CuTaN2 (space group P21/m) by DFT-r2SCAN -> volume 12.3 Å³/atom; vs experiment: CuTaN2 (R-3m): volume = 12.38 Å³/atom (293 K, diffraction)
ordered AlSb0.75P0.25 (space group P-43m) by PBE+D3(BJ) -> volume 26.7 Å³/atom
TlCd (space group P4/mmm) by DFT-PBEsol -> volume 25.2 Å³/atom
Sr3Ir2O9 (space group Cm) by DFT-r2SCAN -> volume 12.7 Å³/atom
ordered In0.5Al0.5P (space group P-4m2), +0.8% (100) biaxial strain by PET-OMat-S (machine-learned potential) -> volume 23.7 Å³/atom
NaSi2BO6 (space group I-4) by DFT-r2SCAN -> volume 12.0 Å³/atom
ZnNi3Al2O8 (space group Cm) by r2SCAN+U -> volume 9.6 Å³/atom
MgO (space group Fm-3m), +2% biaxial strain in the (110) plane by rigid-ion Morse (force field) -> volume 9.8 Å³/atom; vs experiment: unstrained MgO (Fm-3m): volume = 9.34 Å³/atom (diffraction)
AlH3 (space group R-3c), +1.5% biaxial strain in the (0001) plane by DFT-PBE -> volume 8.8 Å³/atom; vs experiment: unstrained AlH3 (Pnnm): volume = 9.52 Å³/atom (293 K, diffraction)
Ti2MoCN2 (space group I4/mmm) by DFT-r2SCAN -> volume 9.8 Å³/atom
TiWRuC (space group P-6m2) by PET-OMAD-S (machine-learned potential) -> volume 12.4 Å³/atom
cuprite (Cu2O), -0.5% (001) biaxial strain by rigid-ion Morse (force field) -> volume 13.0 Å³/atom; vs experiment: unstrained Cu2O (Pn-3m): volume = 12.97 Å³/atom (diffraction)
Au8PbSi (space group P-42m) by DFT-r2SCAN -> volume 20.3 Å³/atom
MgZn2-type ScTc2 by DFT-r2SCAN -> volume 16.8 Å³/atom
tetragonal TaNi3 by DFT-r2SCAN -> volume 12.0 Å³/atom; vs experiment: volume = 12.26 Å³/atom (diffraction)
TiN, uniaxial [111] strain of +1.6% by optB88-vdW -> volume 9.6 Å³/atom; vs experiment: unstrained TiN (Fm-3m): volume = 9.49 Å³/atom (diffraction)